Within PBE+D3(BJ), a sheet of O1-NiO2 (P-3m1) (2 layers) is found to have a cleavage energy Ecl of 0.34 J m-2. Within DFT (r2SCAN), B2 cobalt aluminide (+2.25% biaxial strain in (111), no Poisson relaxation) is found to have a bulk resistivity × MFP, basal plane of 19.99 10⁻¹⁶ Ω m², a c-axis resistivity scaling figure of merit (ρ0λ) of 21.01 10⁻¹⁶ Ω m², a strain energy of 16.89 meV/atom and an average of the two in-plane principal stresses (tension taken as positive) of 10.14 GPa. germanium-I was studied in DFT (r2SCAN) (remark: doubtful: it includes the strain energy of another functional's geometry), where its energy relative to the lonsdaleite phase equals -18.61 meV/atom. B3TaTi (Cmcm) was studied in DFT (PBE), where its computed band gap equals 0.00 eV. Within DFT (r2SCAN), Ba2O6UZn (Fm-3m) is found to have a magnetization M of 0.00 μ_B/atom. Within r2SCAN+rVV10, hafnium silicate (I41/amd) is found to have a ρ_calc of 6.99 g/cm³, a decomposition energy ΔEd (compound minus competing phases) of -50 meV/atom and a crystal binding energy relative to isolated atoms of 7.33 eV atom⁻¹. As measured, HfSiO4 (I41/amd) has a density of 6.976 g/cm³ (hafnon, X-ray). Within BLYP, GeSi (P-6m2) is found to have a V/N of 23.5 Å³/atom. zinc-blende beryllium telluride was studied in DFT (PBEsol) (remark: without LO-TO splitting), where its ω_max(Γ) equals 471 cm-1. Measurements on BeTe (F-43m) find a highest zone-centre phonon of 461 cm⁻¹ (film, Raman scattering). Mg2Y (P63/mmc) was studied in DFT (LDA), where its lowest zone-centre optic mode frequency (negative when imaginary) equals 64.29 cm-1. Gd2Pd3Pt3 (Im-3m) was studied in DFT (r2SCAN), where its ρ_calc equals 14.49 g/cm³, its decomposition energy ΔEd (compound minus competing phases) equals 14 meV/atom, its crystal binding energy relative to isolated atoms equals 5.60 eV atom⁻¹ and its DOS(EF) equals 0.62 per eV per atom. Within r2SCAN+rVV10, AlCa3P3 (Pnma) is found to have a ΔHf of -1.28 eV atom⁻¹. Within DFT (r2SCAN), N3NbTa2 (R32) (biaxial ε∥ = +1.2%, (0001) plane) is found to have a computed band gap of 0.00 eV. Within optB88-vdW, wurtzite magnesium selenide (P63mc) is found to have a computed band gap of 2.75 eV. Experimentally, MgSe (zinc blende, F-43m) has a band gap of 4.05 eV (300 K). Within DFT (r2SCAN), UNiGa (P-62m) is found to have a magnetization M of 0.00 μ_B/atom. In the lab, it shows a saturation moment per atom of 0.433 μB (single crystal, along c). Within r2SCAN+rVV10, MnNb3S6 (P6322) is found to have a maximum magnetic moment on an individual atom of 4.07 μB, a magnetic polarization J of 0.27 T, an abs((N_↑ − N_↓)/(N_↑ + N_↓)) at EF of 60 % and an energy gain of the FM state over the most stable alternative spin configuration of 17 meV per magnetic atom. Within DFT (r2SCAN), cubic perovskite lanthanum gallate is found to have a ρ_calc of 7.31 g/cm³ and a crystal binding energy relative to isolated atoms of 5.98 eV atom⁻¹. As measured, LaGaO3 (perovskite, Pnma) has a density of 7.208 g/cm³ (from unit-cell volume). Within r2SCAN+rVV10, Tb6MgO6Cl8 (P-3m1) (temperature: 300) is found to have an isotope-pure κph at T = 300 K, averaged over directions (BTE, r2SCAN) of 10.74 W m⁻¹ K⁻¹, a 4-phonon to total scattering rate ratio for heat-carrying modes (phonon BTE, r2SCAN, 300 K) of 5 % and a phonon mean free path at 50% cumulative lattice thermal conductivity at 300 K (BTE, r2SCAN) of 40.7 nm. Al2NiRh (P4/mmm) was studied in MACE-MPA-0 (machine-learned potential), where its V/N equals 12.8 Å³/atom. CsCu3S2 (C2/m) was studied in r2SCAN+rVV10, where its ρ_calc equals 5.60 g/cm³, its decomposition energy ΔEd (compound minus competing phases) equals 17 meV/atom and its crystal binding energy relative to isolated atoms equals 3.81 eV atom⁻¹. Within r2SCAN+D4, PtSSe (P212121) is found to have a magnetization M of 0.00 μ_B/atom. calcium perrhenate (P4/nnc) was studied in DFT (r2SCAN), where its ΔHf equals -2.18 eV atom⁻¹. MoNbSn (Cmcm) was studied in DFT (r2SCAN), where its V/N equals 18.2 Å³/atom. Within DFT (r2SCAN), Na3MoO3N (Pmn21) is found to have a ρ_calc of 3.00 g/cm³, a decomposition energy ΔEd (compound minus competing phases) of -37 meV/atom and a crystal binding energy relative to isolated atoms of 4.49 eV atom⁻¹. Within r2SCAN+U, BrCl4Cs2Mn (P4/mmm) is found to have a maximum magnetic moment on an individual atom of 3.76 μB, a magnetic polarization J of 0.00 T and an energy gain of the FM state over the most stable alternative spin configuration of -54 meV per magnetic atom. AgAu3O6 (Pc) was studied in r2SCAN+rVV10, where its V/N equals 12.8 Å³/atom. Within r2SCAN+rVV10, Ag4BrF2 (P4/mmm) is found to have a ΔHf of -0.63 eV atom⁻¹. Within PET-MAD-S 1.6 (machine-learned potential), Ag3Li (I4/mmm) is found to have a V/N of 16.6 Å³/atom. Within DFT (r2SCAN), TaGa3 (I4/mmm) (+1.2% biaxial strain in the (001) plane) (remark: doubtful) is found to have a Fermi-surface average of vF of 3.746 10⁵ m/s, an orientationally averaged unscreened plasma frequency of 2.383 eV, a basal-plane Drude plasma energy ħω_p of 2.418 eV, a Drude plasma energy ħω_p along the c axis of 2.312 eV, a direction-averaged ρλ of 45.46 10⁻¹⁶ Ω m² and a bulk resistivity × MFP, basal plane of 49.91 10⁻¹⁶ Ω m². Within DFT (r2SCAN), Zr3TiAl2 (P-6m2) is found to have a ρ_calc of 5.32 g/cm³, a decomposition energy ΔEd (compound minus competing phases) of 44 meV/atom, a crystal binding energy relative to isolated atoms of 5.18 eV atom⁻¹ and a DOS(EF) of 0.93 per eV per atom. CoFeSc4Si4 (Cm) was studied in DFT (r2SCAN), where its ρ_calc equals 4.17 g/cm³, its crystal binding energy relative to isolated atoms equals 5.19 eV atom⁻¹ and its DOS(EF) equals 0.555 per eV per atom. CMo2NTa2 (I-4m2) was studied in DFT (PBEsol), where its room-temperature resistivity equals 28.0 μΩ-cm. AsB2Sb (P-4m2) (-2.25% biaxial strain in (001), no Poisson relaxation) was studied in DFT (LDA), where its computed band gap equals 0.58 eV.